{"compound": "CH3SiNO", "space_group": "Pnma, #62", "method": "r2SCAN+D3(BJ)", "ρ [g/cm3]": 1.427, "average nearest-neighbor distance [angstrom]": 1.348, "unit-cell parameter a [angstrom]": 7.820, "lattice parameter b [angstrom]": 6.285, "c [angstrom]": 6.923, "⟨dNN⟩ (Si site, 3-fold coordination) [angstrom]": 1.474, "expt.": "a = 7.96, b = 6.52, c = 7.1 Å (single crystal, 138 K, single-crystal X-ray diffraction, on the paper's own axes)"}
{"compound": "melt-quenched amorphous Fe-Co-B (39 at.% Co and 11 at.% B, balance Fe)", "method": "r²SCAN", "remark": "a learned potential made the glass", "mass density [g/cm3]": 7.939, "⟨CN⟩": 12.61, "mean bond length [angstrom]": 2.504, "ΔEf [eV per atom]": 0.040}
{"compound": "OSrZn", "space_group": "Pbcm, #57", "method": "r²SCAN", "ρ [g/cm3]": 5.66, "energy relative to competing phases [meV atom⁻¹]": 58, "cohesive energy [eV per atom]": 3.97, "density of states at the Fermi level [per eV per atom]": 0.09}
{"compound": "MnSi2", "space_group": "I4/mmm, #139", "method": "r²SCAN", "ρ [g/cm3]": 5.28, "energy relative to competing phases [meV atom⁻¹]": 40, "cohesive energy [eV per atom]": 4.38, "density of states at the Fermi level [per eV per atom]": 0.17, "expt.": "MnSi2 (tetragonal): density = 5.24 g/cm³"}
{"compound": "In3O4", "space_group": "P2_1/c, #14", "method": "r²SCAN", "ρ [g/cm3]": 7.16, "energy relative to competing phases [meV atom⁻¹]": 53, "cohesive energy [eV per atom]": 4.36, "density of states at the Fermi level [per eV per atom]": 0.04}
{"compound": "Mn2PdPt", "space_group": "P4/mmm, #123", "method": "r²SCAN", "remark": "not the ground state", "ρ [g/cm3]": 11.37, "average nearest-neighbor distance [angstrom]": 2.702, "unit-cell parameter a [angstrom]": 4.213, "c [angstrom]": 3.384, "⟨dNN⟩ (Mn site, 12-fold coordination) [angstrom]": 2.794}
{"compound": "NdRh6Sb4", "space_group": "P-6m2", "method": "r2SCAN+rVV10", "ρ [g/cm3]": 10.42, "energy relative to competing phases [meV atom⁻¹]": -14, "density of states at the Fermi level [per eV per atom]": 0.52}
{"compound": "amorphous Hf42Al25La21Zr12 oxide", "method": "r2SCAN+rVV10", "remark": "a learned potential made the glass", "mass density [g/cm3]": 6.94}
{"compound": "C4MoSi2Ta", "space_group": "P3m1, #156", "system": "P3m1 order with 30% unlike pairs", "method": "r²SCAN", "ρ [g/cm3]": 6.618, "average nearest-neighbor distance [angstrom]": 1.948, "unit-cell parameter a [angstrom]": 3.166, "c [angstrom]": 22.04}
{"compound": "GeSb2Zn", "space_group": "P2_1/c, #14", "method": "r2SCAN+rVV10", "ρ [g/cm3]": 6.05, "energy relative to competing phases [meV atom⁻¹]": 159, "cohesive energy [eV per atom]": 2.70, "density of states at the Fermi level [per eV per atom]": 0.27}
{"compound": "Mn2RuSn", "space_group": "I-4m2", "method": "r²SCAN", "ρ [g/cm3]": 8.87, "energy relative to competing phases [meV atom⁻¹]": -47, "cohesive energy [eV per atom]": 4.20, "density of states at the Fermi level [per eV per atom]": 0.34}
{"compound": "Ba3La4O9", "space_group": "R3, #146", "method": "r²SCAN", "ρ [g/cm3]": 5.83, "energy relative to competing phases [meV atom⁻¹]": 55, "cohesive energy [eV per atom]": 6.26}